DFT results

* rock-salt CsF in Fm-3m, on the r2SCAN structure: AFQMC (remark: in a supercell of 8 atoms, carried to the infinite crystal by the RPA) mean atomic volume 26.3 Å³ per atom [measured: volume = 27.11 Å³/atom (diffraction)]
* Al₄Zn₃MgSr₂ in P4̄m2, no. 115: r²SCAN imaginary part of the interband dielectric function at 3 eV 14, imaginary part of the interband dielectric function at 5 eV 4.0
* Pb₅Ba in P6/mmm, no. 191, same cell size and shape as BaSn₅: r²SCAN average nearest-neighbor distance ⟨dNN⟩ 3.263 Å, mean radius of the first coordination shell around the lead site 3.309 Å
* ZnMgSeS in R3m, no. 160, V(Mg) center: r2SCAN with HSE06 band edges no. of unpaired e⁻ (charge +2) 0.00, no. of unpaired e⁻ (charge -1) 1, no. of unpaired e⁻ (charge -2) 0.00
* Re₆Se₇I₄ in R3c, no. 161, Te(I) center, crystallographic site 6a located at 0, 0, 0.14: r2SCAN+rVV10 with HSE06 band edges (remark: further charges may be stable) zero-phonon line for electron capture in charge state 0 1.76 eV, lattice relaxation energy for electron capture by the 0 charge state 0.08 eV, peak emission energy Eem for electron capture at charge 0 (if radiative) 1.68 eV, spectral width of the emission at room temperature (e⁻ capture, initial q = 0) 0.15 eV
* AgNa₂AsS₄ in I4̄, no. 82: LDA directionally averaged hole effective mass (harmonic mean) 1.272 m_0
* Co₂MgP in Pnma, no. 62: r²SCAN mean atomic volume 12.5 Å³ per atom
* Ba₇InB₆O₁₈ in R3̄, no. 148: r²SCAN G 27.4 GPa, tensile modulus 72.1 GPa, Poisson ratio 0.31, calculated density 4.93 g cm⁻³, B 62.0 GPa, universal anisotropy factor AU 0.37
* TiRbCl₄ in C2/c, no. 15: HSE06 calculated Eg^dir 2.71 eV
* Mn5Pd6Au in Immm: r²SCAN mean Bader effective charge QB of Mn 0.84 e, mean Bader effective charge QB of Pd -0.61 e, mean Bader effective charge QB of Au -0.53 e
* MoPt2-type Pt₂V: r²SCAN E_form -0.61 eV/atom [measured: formation enthalpy = -111.6 kJ/mol (direct synthesis calorimetry at 1473 K)]
* Mo₃S₄ in R3̄, no. 148, dilute-limit Mn incorporation: r²SCAN (remark: it replaces Mo; with a chemical potential of 0.0 eV for the replaced atom) solution energy referenced to the solute's elemental chemical potential 0.17 eV
* ZnCdTeSe in R3m, no. 160, free holes: r2SCAN with spin–orbit coupling peak τ-scaled power factor σS²/τ at room temperature 4.9 ×10¹⁰ W/(m K² s), peak τ-scaled power factor σS²/τ at 600 K 15 ×10¹⁰ W/(m K² s), peak τ-scaled power factor σS²/τ at 900 K 27 ×10¹⁰ W/(m K² s)
* ZrCa₆Se₈ in Fm3̄m, no. 225, (2 1 0)-oriented surface, terminated by Se over 2 Ca (out of Ca₂ZrSe₂), Se, Ca₂Se₂ (out of Ca₄Se₂) and Se, from the bulk band edges: r2SCAN+rVV10 surface ionization potential (IP) 5.10 eV
* Cu₉Ag in P4/mmm, no. 123: MEAM (force field) lowest ω_opt(Γ) (< 0 if imaginary) 55.73 cm^-1
* Hf2NbRu3 in P4/mmm: r²SCAN volume-normalized absorption cross section of a small nanosphere in water (400–700 nm) 9.1 μm²/μm³, volume-normalized absorption cross section of a small nanosphere in water (700–1350 nm) 5.0 μm²/μm³